Computed values

Within HSE06+BSE, BiVO4 (bismuth vanadium tetraoxide) [Cmcm, no. 63] is found to have a binding energy of the lowest direct exciton of 0.530 eV, an energy of the lowest bright exciton of 2.805 eV, a reflectance at 589 nm of 17.92 % and a refractive index at 589 nm of 2.468. As measured, BiVO4 (phase not stated) has a refractive index of 2.45 (at 670 nm, mean index). Within r²SCAN, C15 Dy12 Re5 [P-62m, no. 189] is found to have a bulk modulus of 139 GPa. CB electrons in Au1 Ba1 Se2 Te1 Y1 [Cmcm, no. 63] was studied in r²SCAN+SOC (remark: The undoped crystal's own electrons and holes change the coefficient by 10 μV/K or more up to 10¹⁸ per cm³ at 900 K, and the second set's often at heavier doping and lower temperature too. Those values hang on the gap, and on giving electrons and holes the same relaxation time. r2SCAN usually makes a gap too narrow. HSE06 gives these bands a gap of 1.43 eV), where its Seebeck coefficient at 600 K (doping 1e+18 per cm³) equals -614 μV/K, its Seebeck coefficient at 600 K (doping 1e+19 per cm³) equals -416 μV/K, its Seebeck coefficient at 600 K (doping 1e+20 per cm³) equals -223 μV/K and its Seebeck coefficient at 600 K (doping 1e+21 per cm³) equals -65 μV/K. Within r²SCAN+U, Cr1 Cu2 O4 Sc1 [P-3m1, no. 164] (calculated at 300 K) is found to have a lattice thermal conductivity within one 100 nm grain (a) of 15 W/(m K), a lattice thermal conductivity within one 100 nm grain (b) of 15 W/(m K) and a lattice thermal conductivity within one 100 nm grain (c) of 19 W/(m K). Within r²SCAN+SOC, CB electrons in As1 In3 Se3 [Cm, no. 8] (remark: The undoped crystal's own electrons and holes change the coefficient by 10 μV/K or more up to 10¹⁸ per cm³ at 600 K and up to 10¹⁸ at 900 K, and the second set's often at heavier doping and lower temperature too. Those values hang on the gap, and on giving electrons and holes the same relaxation time. r2SCAN usually makes a gap too narrow. HSE06 gives these bands a gap of 0.91 eV) is found to have a Seebeck coefficient at 600 K (doping 1e+18 per cm³) of -289 μV/K, a Seebeck coefficient at 600 K (doping 1e+19 per cm³) of -134 μV/K and a Seebeck coefficient at 600 K (doping 1e+20 per cm³) of -45 μV/K. Within r²SCAN+rVV10, monoclinic Ta2O5(110) with a rhombohedral NaYS2(0001) overlayer is found to have a work of separation of 1.22 J/m², a shortest distance across of 2.21 Å and an interface dipole of -2.11 eV. Within PBEsol+DMFT at 600 K with a fixed double counting, paramagnetic, C2 Ge1 V3 [P6_3/mmc, no. 194] is found to have a paramagnet's gap by DMFT of 0.0 eV, a mass enhancement by DMFT of 1.24, an electronic heat capacity coefficient γ by DMFT, per formula unit of 14.8 mJ/(mol K²), a largest instantaneous local moment along one axis by DMFT of 1.80 μB and a paramagnet's largest lasting local moment along one axis by DMFT of 0.24 μB. Ag2 O2 Sr1 [C2/c, no. 15] was studied in RS-DDH+SOC, where its calculated band gap equals 3.02 eV. Within r²SCAN+rVV10 with HSE06 band edges, ε-ZnO2H2(001) covered by δ-NbN(100) (remark: this method failed a lab check: a barrier's change between two metals on one substrate) is found to have an electron barrier of 0.871 eV and a hole barrier of 4.05 eV. Within PET-MAD-S 1.6 (machine-learned potential), C1 N2 Ti6 Zr3 [C2/m, no. 12] (biaxially strained by +0.8% in the (001) plane) is found to have a volume of 15.5 Å³ per atom. Within r²SCAN+rVV10, Ba3BiN [Pm-3m] is found to have a formation energy of -1.02 eV per atom. Within r²SCAN, Ta3V8Al [R3m] is found to have an interband ε2 (0.5 eV) of 94, an interband ε2 (0.75 eV) of 64, an interband ε2 (1 eV) of 46, an interband ε2 (1.25 eV) of 35, an interband ε2 (1.5 eV) of 29 and an interband ε2 (2 eV) of 31. Al6 Mg2 Pt1 [P-3m1, no. 164] was studied in r²SCAN, where its colour CIELAB (L*) equals 86, its colour CIELAB (a*) equals 1, its colour CIELAB (b*) equals 1 and its colour CIELAB (C*) equals 2. Bi1 Mo3 [I4/mmm, no. 139] was studied in r²SCAN+rVV10, where its density equals 10.31 g/cm³, its energy above competing phases equals 121 meV/atom, its cohesive energy equals 5.02 eV/atom and its states at Fermi level equals 0.25 per eV per atom. Within r²SCAN, Ge1 S4 Y5 [I4/m, no. 87] is found to have an absorption of a small sphere in water (400 to 700 nm) of 20 μm²/μm³ and an absorption of a small sphere in water (700 to 1350 nm) of 25 μm²/μm³. C6H8N2O2 [P21/c] (at 1 GPa) was studied in rVV10, where its volume equals 8.0 Å³ per atom. Experimentally, C6H8N2O2 (P21/c) at ambient pressure has a volume of 8.64 Å³/atom (173 K, diffraction). Within r²SCAN, Mg1 Pd7 Sb2 [I4/mmm, no. 139] is found to have a bulk modulus of 136 GPa. Substitutional S on the O site in a-TeO2 (averaged over sites) was studied in HSE (remark: this method missed its lab check; a learned potential made the glass; only 1 of 6 sites gave a value), where its vertical level above valence band (charge +2 to +1) equals 3.18 eV and its vertical level below conduction band (charge +2 to +1) equals 0.73 eV. Within r²SCAN, Sr2LaZn6 [P6/mmm] is found to have an electrons per atom (filled shells, La 5d) of 2.8, a band centre from the Fermi level (filled shells, La 5d) of -1.73 eV, an electrons per atom (filled shells, La 4f) of 0.2, a band centre from the Fermi level (filled shells, La 4f) of -1.07 eV, an electrons per atom (filled shells, Zn 3d) of 10 and a band centre from the Fermi level (filled shells, Zn 3d) of -7.33 eV. Within HSE, Al3 As3 Mg1 Te1 [Pmc2_1, no. 26] is found to have a calculated least direct gap of 2.30 eV. Within r²SCAN, a (11-2) slab of Au7 Pt3 [C2/m, no. 12] (remark: on (11−2), next to Au and Pt) is found to have a barrier to splitting adsorbed N2 in r2SCAN of 4.66 eV, a barrier to splitting gaseous N2 in r2SCAN of 4.23 eV, an energy of N2's fragments side by side in r2SCAN of 3.05 eV and a transition-state energy for splitting N2 in r2SCAN of 4.233 eV. Within HSE, a (10-14) slab of geikielite (magnesium titanium trioxide) [R-3, no. 148] (O termination above 2 O, from the bulk band edges) is found to have a surface ionization energy of 8.41 eV. Within PBEsol+DMFT, B2 cobalt monoaluminide is found to have a largest lasting moment of a d shell in the paramagnet of 0.139 μB and a largest instantaneous moment of a d shell of 1.313 μB. Ga4 O7 Pb1 [C2/c, no. 15] (element: Li) was studied in r²SCAN, where its mean binding energy of Li in the voids equals 1.56 eV, its mean voltage on filling with Li equals 1.56 V, its swelling on filling with Li equals 31.7 %, its Li atoms taken up per formula unit equals 2 and its energy above rivals once filled with Li equals 155 meV per atom. C22H12S4 [P-1, no. 2] was studied in r²SCAN+rVV10, where its formation energy equals 0.07 eV per atom. Ag1 Hf1 Nb1 [P4/nmm, no. 129] was studied in r²SCAN, where its states at the Fermi level per eV per atom of its element (Hf 5d) equals 0.84, its states at the Fermi level per eV per atom of its element (Nb 4d) equals 0.99 and its states at the Fermi level per eV per atom of its element (Ag 4d) equals 0.044. The complex formed by N in an interstitial position and Si on the C site in 4H-carborundum [P6_3mc, no. 186] was studied in HSE (remark: Si_C–N_i can rearrange into a lower defect), where its metastable transition level above valence band (+2/+1) equals 0.91 eV and its metastable transition level below conduction band (+2/+1) equals 2.23 eV. Within r²SCAN, the complex formed by substitutional Hf on the Si site and substitutional B on the Si site in beta-trisilicon tetranitride is found to have a binding energy (positive if they attract) (B_Si(0) + Hf_Si(0) → B_Si–Hf_Si(0)) of 0.46 eV and a binding energy (positive if they attract) (B_Si(-1) + Hf_Si(0) → B_Si–Hf_Si(-1)) of 0.38 eV. Within r²SCAN, a neutral S vacancy in Zr2S [P63/mmc] (24-atom cell) is found to have a density of states within about 0.4 eV of the Fermi level of 0.559 states/eV per atom. C1 Mg1 Sc3 [Pm-3m, no. 221] was studied in r²SCAN, where its reflectance (450 nm) equals 50 %, its reflectance (550 nm) equals 53 %, its reflectance (633 nm) equals 49 % and its reflectance (650 nm) equals 49 %. amorphous Ge19Se47S22Te12 was studied in r²SCAN with HSE06's shift (remark: a learned potential made the glass; this method failed a lab check: Tauc gap, between like materials), where its calculated Tauc gap equals 1.547 eV. Within r²SCAN+U and HSE06, gillespite-type CaCrSi4O10 is found to have a highest polar longitudinal frequency of 1288 cm-1.